| Crystal | Symmetry | Case | Functional | Remark | Result | experiment |
|---|---|---|---|---|---|---|
| SrMg3Ir | Pm-3m | - | DFT (r2SCAN) | - | real part of the relative permittivity at 633 nm 7.6; ε″(633 nm) 10 | - |
| SnSi2Se6 | C2/c, monoclinic | - | hybrid DFT (HSE06) | - | computed band gap 2.04 eV | - |
| Zn4MgSe2Te3 | R3m, rhombohedral | - | PET-MAD-S 1.6+D3(BJ) (machine-learned potential) | - | atomic volume 26.5 Å³/atom | - |
| Fe3Ge | Fm-3m, cubic | - | DFT (r2SCAN) | - | DOS at E_F 0.71 per eV per atom | - |
| Hf(0001)/ML PtSe2 junction | - | - | r2SCAN+rVV10 with HSE06 band edges | this method failed a lab check: a barrier's change between two contacts, against spectra | electron Schottky barrier 1.248 eV; hole Schottky barrier 0.493 eV | - |
| La3RhTe2 | I4/mmm | - | r2SCAN+rVV10 | - | bulk elastic modulus 56 GPa | - |
| ZrHfO(011) | P21/c, monoclinic | - | DFT (r2SCAN) | - | E_vac − E_F 2.75 eV | - |
| ScNi | Cmcm | - | DFT (r2SCAN) | - | formation energy per atom -0.44 eV per atom | ScNi (Pm-3m): formation enthalpy = -89.4 kJ/mol (powder, direct synthesis calorimetry) |
| Pna21 BeSiN2(100) on Pbcn AlTaO4(001), fit 3 | - | - | r2SCAN+rVV10 with HSE06 band edges | - | valence-band offset (film minus the substrate) 1.31 eV; conduction-band offset (film minus the substrate) 2.83 eV | - |
| Ti3AlO6 | Cc, monoclinic | - | DFT (r2SCAN) | - | bulk elastic modulus 199 GPa | - |
| chalcopyrite InAgTe2 | - | - | HSE06@PBE | - | computed band gap 0.86 eV | band gap = 0.96 eV (chalcopyrite) |
| TaNb3V2C3 | P3m1 | - | DFT-PBEsol | - | electronic DOS in a window of about ±0.2 eV centered on the Fermi energy 0.521 states/eV per atom | - |
| PtCo4Zr | F-43m, cubic | - | DFT (r2SCAN) | - | D_calc 11 g/cc | - |
| Li2MgI2Br2 | Cmmm | - | r2SCAN+rVV10 | - | computed minimum direct energy gap 4.17 eV; computed E_g (with SOC) 3.91 eV | - |
| ZrMo2Si6 | C222 | - | DFT-PBEsol | - | lowest Γ-point phonon frequency excluding acoustic modes (imaginary reported as negative) 148.8 1/cm | - |
| Ba2Au2Al | C2/m | - | DFT (r2SCAN) | - | formation energy per atom -0.67 eV per atom | - |
| AlIn2Mg5 | I4/mmm, tetragonal | - | DFT (r2SCAN) | - | bare conduction-electron plasma energy E_p 7.74 eV; unscreened plasma energy (minimum over polarisation directions) 7.27 eV; ħω of the lowest plasmon 11.77 eV; plasmonic FOM (−Re ε/Im ε) at 633 nm 1.8; total solar absorptance of an opaque surface 15 %; daylight transmittance of a 10 nm film 15 % | - |
| Hf3Si2 | P4/mbm, tetragonal | - | DFT (r2SCAN) | - | orientation-averaged linear CTE (100 K) 4.3 ppm/K; orientation-averaged linear CTE (200 K) 6.3 ppm/K; orientation-averaged linear CTE (300 K) 7.0 ppm/K; orientation-averaged linear CTE (400 K) 7.3 ppm/K; orientation-averaged linear CTE (500 K) 7.5 ppm/K; orientation-averaged linear CTE (700 K) 7.6 ppm/K | - |
| Ta3Si | P42/n, tetragonal | - | DFT (r2SCAN) | without LO-TO splitting | highest-frequency Γ mode without LO–TO splitting 431 1/cm | - |
| AuRuY2 | Fm-3m, cubic | - | DFT (r2SCAN) | - | Y 4d PDOS at E_F (states/eV/Y atom) 0.45; Ru 4d PDOS at E_F (states/eV/Ru atom) 0.62; Au 5d PDOS at E_F (states/eV/Au atom) 0.099 | - |
| Fe2ZnF6 | P42/mnm, tetragonal | - | r2SCAN+U | without LO-TO splitting | highest-frequency Γ mode without LO–TO splitting 510 1/cm | - |
| CuNiMg2 | P4/mmm, tetragonal | - | DFT (r2SCAN) | - | Ni 3d PDOS at E_F (states/eV/Ni atom) 0.47; Cu 3d PDOS at E_F (states/eV/Cu atom) 0.063 | - |
| CsCl-type AlRu | - | dilute Mo dopant | DFT (r2SCAN) | it replaces Al; with a chemical potential of -1.42 eV for the replaced atom | solution enthalpy referenced to the pure solute element -0.82 eV | - |
| GaO2H(100)/Bi2Te2S(0001) interface | - | - | r2SCAN+rVV10 | - | work of separation W_sep 0.228 J/m^2; shortest interatomic distance across the interface 3.23 angstrom; interface dipole barrier 0.0374 eV | - |
| GaSbS4 | I-4, tetragonal | wavelength: 355, thickness: 2000, diameter: 80, bias: 5, gap: HSE06, bands: semilocal | AMSET (on r2SCAN's bands) | - | electron mobility (μ_e) in the PD 16.9 cm2/V·s; hole mobility in the photodiode 8.5 cm2/V·s | - |
| Sc2LaO2N | P-3m1, trigonal | - | DFT (r2SCAN) | - | wavelength of the dip in R(λ) 410 nm; reflectance at the local minimum of the reflection spectrum 5 % | - |
| ReCuO4 | I41cd, tetragonal | - | MACE-MPA-0+D3(BJ) (machine-learned potential) | - | formation energy per atom -1.45 eV per atom | - |
| GaTaMn2 | P4/mmm, tetragonal | - | DFT (r2SCAN) | - | Mn 3d PDOS at E_F (states/eV/Mn atom) 0.77; Ta 5d PDOS at E_F (states/eV/Ta atom) 0.35; Ga 4s PDOS at E_F (states/eV/Ga atom) 0.026; Ga 4p PDOS at E_F (states/eV/Ga atom) 0.27 | - |
| GdCl3·6H2O | P2/c | - | r2SCAN+rVV10 | - | opposite-spin valence band edge below the VBM 0.01 eV; opposite-spin conduction band edge above the CBM 1.01 eV | - |
| IrAlF6 | R-3, rhombohedral | - | DFT (r2SCAN) | - | shear modulus 43.3 GPa; Young modulus 102 GPa; Poisson's ratio σ 0.18; D_calc 6.12 g/cc; inverse volume compressibility 50.3 GPa; A_U 4.8 | - |
| IrSnO4 | Cmmm, orthorhombic | - | DFT (r2SCAN) | - | shear modulus 90.7 GPa; Young modulus 241 GPa; Poisson's ratio σ 0.33; D_calc 9.04 g/cc; inverse volume compressibility 230 GPa; A_U 2.9 | - |
| Pb3La5C | P63/mcm, hexagonal | - | DFT (r2SCAN) | - | magnetic moment 0.12 μ_B/atom | - |